At the r2SCAN+rVV10 level, monoclinic K2 Nd1 S4 Sm1 (space group P2/m) shows an average volume per atom of 27.0 Å^3/atom.
At the rVV10 level, trigonal ordered Ga0.875Al0.125Se (space group P3m1) shows an average volume per atom of 25.7 Å^3/atom.
According to r²SCAN, tetragonal Fe1 Ir1 Rh1 V1 (space group I-4m2) has an average volume per atom of 13.4 Å^3/atom.
According to r2SCAN+rVV10, rhombohedral In1 Po1 Sn1 (space group R-3m) has an average volume per atom of 37.2 Å^3/atom.
According to r²SCAN, Er2(SeO3)3 (space group P-1) has an average volume per atom of 14.1 Å^3/atom. Measurements on it find a volume of 14.99 Å³/atom (diffraction).
At the r²SCAN level, monoclinic Ca2 La3 Ni2 (space group C2/m) shows an average volume per atom of 29.9 Å^3/atom.
At the r²SCAN level, tetragonal Ba5 Sr4 (space group I4/mmm) shows an average volume per atom of 62.2 Å^3/atom.
At the r²SCAN level, monoclinic Ce1 Np5 P6 (space group C2/m) shows an average volume per atom of 24.3 Å^3/atom.